Calculated properties

crystal	symmetry	system	theory	result	experiment
triclinic RaV$_{2}$(P$_{2}$O$_{7}$)$_{2}$	P$\bar{1}$, No. 2	-	r2SCAN+U	net magnetic moment 0.19 μB/atom	-
monoclinic Sr$_{5}$YTe$_{6}$	C2/m, No. 12	-	r2SCAN+rVV10	states at the Fermi level per eV per atom of its element (Sr 4d) 0.32; states at the Fermi level per eV per atom of its element (Y 4d) 1.00; states at the Fermi level per eV per atom of its element (Te 5s) 0.001; states at the Fermi level per eV per atom of its element (Te 5p) 0.030	-
hexagonal NiO$_{2}$	P6$_{3}$mc, No. 186	-	r2SCAN+U+rVV10	shear modulus 53.8 GPa; Young's modulus 134 GPa; Poisson ratio 0.24; density 5.21 g/cm³; hydrostatic bulk modulus 46.3 GPa; universal anisotropy index 13	-
tetragonal LiGaGeSe$_{4}$	I$\bar{4}$, No. 82	-	r2SCAN+rVV10	density 4.59 g/cm³; cohesive energy 3.48 eV/atom	-
CeNi2Al3	P6/mmm	-	AM05	lattice constant a 5.232 Å; lattice constant c 4.003 Å	a = 5.28, c = 4.04 Å (CaCu5 type superstructure)
cubic NbRhCo$_{4}$	F$\bar{4}$3m, No. 216	up-up-down-down antiferromagnetic order	LDA	density of states within about 0.2 eV of the Fermi level 2.221 states/eV per atom; largest spin moment on one atom 0.004 μB; energy relative to the parallel start 69.11 meV per Co atom	-
ZnIn2Se3S	P1	-	r2SCAN+rVV10	mean on site force constant (Zn) 98 N/m; mean on site force constant (In) 149 N/m; mean on site force constant (Se) 124 N/m; mean on site force constant (S) 129 N/m	-
triclinic VP$_{2}$O$_{7}$	P$\bar{1}$, No. 2	-	r2SCAN+U	mean Bader basin volume (V) 6.7 Å³; mean Bader basin volume (P) 2.8 Å³; mean Bader basin volume (O) 15.6 Å³	-
MnWO₄	P2/c, No. 13	-	r2SCAN, under hydrostatic pressure	bulk modulus 138 GPa	bulk modulus 131 GPa (single crystal, high-pressure single-crystal diffraction of Macavei and Schulz)
monoclinic Pd$_{2}$Cu$_{4}$Au$_{3}$	C2/m, No. 12	-	r2SCAN	states at the Fermi level per eV per atom of its element (Pd 4d) 0.29; states at the Fermi level per eV per atom of its element (Cu 3d) 0.12; states at the Fermi level per eV per atom of its element (Au 5d) 0.093	-
tetragonal PrCdAsO	P4/nmm, No. 129	-	r2SCAN	electrons per atom (filled shells, Pr 5d) 1.4; band centre from the valence band top (filled shells, Pr 5d) -3.95 eV; electrons per atom (filled shells, Cd 4d) 10; band centre from the valence band top (filled shells, Cd 4d) -9.09 eV; electrons per atom (filled shells, As 4s) 1.8; band centre from the valence band top (filled shells, As 4s) -10.54 eV	-
NiSi(BO3)2	R-3	-	r2SCAN+U	mean on site force constant (Ni) 183 N/m; mean on site force constant (Si) 469 N/m; mean on site force constant (B) 641 N/m; mean on site force constant (O) 406 N/m	-
tetragonal La$_{2}$Hf$_{2}$O$_{5}$Se$_{2}$	I4/mmm, No. 139	-	B3PW91	computed band gap 3.24 eV	-
tetragonal NaAmMo$_{2}$O$_{8}$	I$\bar{4}$, No. 82	-	r2SCAN	cohesive energy 5.61 eV/atom; density 6.16 g/cm³; formation energy with spin-orbit coupling -2.507 eV/atom	-
scheelite-type NaReO$_{4}$	-	free carriers (electrons)	HSE06 + spin-orbit coupling	Seebeck coefficient at 600 K (doping 1e+18 per cm³) -720 μV/K; Seebeck coefficient at 600 K (doping 1e+19 per cm³) -522 μV/K; Seebeck coefficient at 600 K (doping 1e+20 per cm³) -325 μV/K; Seebeck coefficient at 600 K (doping 1e+21 per cm³) -138 μV/K	-
rhombohedral Sb$_{2}$SeBr	R$\bar{3}$m, No. 166	-	r2SCAN+rVV10	volume 31.2 Å³/atom	-